ScTi in P-6m2, nonmagnetic calculation | r²SCAN+rVV10 | volume per atom: 20.4 Å³/atom
pyroxene-type BiGaO3 | DFT (r2SCAN) | volume per atom: 14.0 Å³/atom
Al2In3P2Sb3 in R3m | GAM | volume per atom: 30.5 Å³/atom
Cl6CuLi3 in Cmc21 | DFT (r2SCAN) | volume per atom: 23.5 Å³/atom
GaGeTe in R-3m | r²SCAN+D4 | volume per atom: 27.8 Å³/atom
Ta4Mo3 in C2/m, +0.5% biaxial strain in the (001) plane | DFT (r2SCAN) | volume per atom: 17.0 Å³/atom
BC2Y2 in I4/mmm | DFT (r2SCAN) | volume per atom: 14.5 Å³/atom
AgCl2Rb in Cmcm | r²SCAN+rVV10 | volume per atom: 28.6 Å³/atom
Al2Cu2Ga in Pmmn | DFT (r2SCAN) | volume per atom: 14.6 Å³/atom
AsInSeTa in P3m1 | r²SCAN+rVV10 | volume per atom: 22.9 Å³/atom
Cu in Fm-3m, +1% uniaxial deformation along [110] | DFT (r2SCAN) | volume per atom: 11.5 Å³/atom [experiment: unstrained Cu (Fm-3m): volume 11.81 Å³/atom (diffraction)]
Al8Fe4Ho in I4/mmm | DFT (r2SCAN) | volume per atom: 14.5 Å³/atom
AuCa2ClO2 in R-3m | DFT (r2SCAN) | volume per atom: 18.9 Å³/atom
CsF5K3Rb in Cm | DFT-PBEsol | volume per atom: 20.9 Å³/atom
Rh2NbGa in Fm-3m | DFT (r2SCAN) | volume per atom: 15.0 Å³/atom
B4EuIr4 in P42/n | DFT (r2SCAN) | volume per atom: 12.9 Å³/atom [experiment: volume 12.84 Å³/atom (diffraction)]
PtSiTa in Pnma | GAM | volume per atom: 14.8 Å³/atom
As4B2GaIn in Amm2 | hybrid DFT (HSE06) | volume per atom: 19.1 Å³/atom
Gd4Hf3O12 in P-1 | DFT (r2SCAN) | volume per atom: 13.4 Å³/atom
AuInPd4 in P3m1 | AM05 | volume per atom: 15.9 Å³/atom
Pt3S8Zr in P-3m1 | r²SCAN+D3(BJ) | volume per atom: 19.9 Å³/atom
CdF8Hg3 in Pm | TM | volume per atom: 12.7 Å³/atom
Ge4Hf4ScTa in P4/m | DFT (r2SCAN) | volume per atom: 18.4 Å³/atom
Au2SnTi in P4/mmm | hybrid DFT (HSE06) | volume per atom: 18.2 Å³/atom